La3CaP2Se2 (R-3m) | PBEsol with the coupling to phonons | γ: 3.97 mJ/(mol K²)
Be4Te3Se (P-43m) | rSCAN | cell volume per atom: 21.2 Å³/atom
MoVFeO7 (R3) | PBE+U | magnetic moment: 0.00 μ_B/atom
2H-SiC (P63mc), +3% biaxial strain in the (0001) plane | PBE0@PBE | theoretical E_g^dir: 5.293 eV [measured: unstrained SiC (cubic, F-43m): smallest direct gap = 6.0 eV (300 K)]
SiMe2(CCC(F)(F)F)(NMe2), 200 °C | PBE-D3 | transition-state energy on oxide: 0.24 eV | reaction energy on the oxide surface: -0.62 eV
Mg(OH)2 (Pna21) | r2SCAN+rVV10 | crystal density: 2.65 g/cm^3 | energy above the convex hull of competing phases: 37 meV/atom | cohesive energy: 4.31 eV per atom [measured: Mg(OH)2 (P-3m1): cohesive energy = 2005.9 kJ/mol (298.15 K, atomisation enthalpy at 298 K); Mg(OH)2 (brucite, P-3m1): density = 2.39 g/cm³]
AuCu3-type Pt3Y, (001) in-plane biaxial strain of +2% | r²SCAN | cell volume per atom: 17.5 Å³/atom [measured: unstrained Pt3Y (Pm-3m): volume = 16.93 Å³/atom (diffraction)]
AlMnBr5 (C2/c) | r2SCAN+U+rVV10 | theoretical direct gap E_g^dir: 3.98 eV
Zn2NCl (P3m1) | PET-OMAD-S+D3(BJ) (machine-learned potential) | lowest optical phonon frequency at Γ (imaginary shown as negative): 56.44 1/cm
SnPbK2O3 (R3m) | r²SCAN | magnetic moment: 0.00 μ_B/atom
rutile GeO2 (P4_2/mnm), under 3 GPa pressure | PBEsol | bulk elastic modulus: 245 GPa [measured: GeO2 (rutile, P42/mnm) at ambient pressure: bulk modulus = 265 GPa]
HgNi2Hf2 (Cmmm) | r²SCAN | crystal density: 13.23 g/cm^3 | energy above the convex hull of competing phases: -4 meV/atom | cohesive energy: 4.90 eV per atom | density of states at the Fermi level: 0.59 per eV per atom
ZnSr2N2 (I4/mmm) | HSE06@PBE | theoretical VBM–CBM gap: 1.75 eV
In2BeMgTe5 (P3m1) | r²SCAN | cell volume per atom: 32.3 Å³/atom
Pb2C2O4F2 (C2/m) | HSE06 | theoretical VBM–CBM gap: 4.17 eV
delta-Al3Ni2 (P-3m1) | PBE | E_f: -0.61 eV per atom [measured: formation enthalpy = -67.5 kcal/mol (298 K)]
OsRb2O4 (C2/m) | r²SCAN | cell volume per atom: 19.2 Å³/atom
WSeS (P-3m1), +2.4% axial strain along [1-100] at fixed cross-section | vdW-DF-C09 | theoretical E_g^dir: 0.900 eV [measured: WSeS (alloy, P63/mmc): optical gap = 1.77 eV (1 layer, micro-photoluminescence peak)]
Ge2TeO6 (P-31m) | a calculation of effective masses (r2SCAN on HSE06's structure, without spin-orbit coupling) | hole effective mass in the lightest direction: 0.42 m0 | hole effective mass in the heaviest direction: 0.59 m0 | splitting between the top two valence bands at the VBM: 2.16 eV | closest approach in energy of the next band to the lowest conduction band in the vicinity of the CBM: 0.00 eV | minimum splitting between the top two valence bands near the VBM: 1.93 eV
WF3 (Pm-3m), transition: Néel | r2SCAN linear response, Monte Carlo | linear-response Néel temperature T_N: 519 K
Mo6NbS8 (R-3) | r²SCAN | magnetic moment: 0.08 μ_B/atom
ScCuBe4 (Cmmm) | PBEsol | bulk resistivity at room temperature: 11.9 micro-ohm cm
Ni2SmGe2 (I4/mmm) | r²SCAN | crystal density: 8.39 g/cm^3 | energy above the convex hull of competing phases: -65 meV/atom | density of states at the Fermi level: 0.64 per eV per atom
RbFeO2 (I-42d) | r2SCAN+U fit to orders, Monte Carlo | T_N from exchange constants fitted to spin-configuration energies: 810 K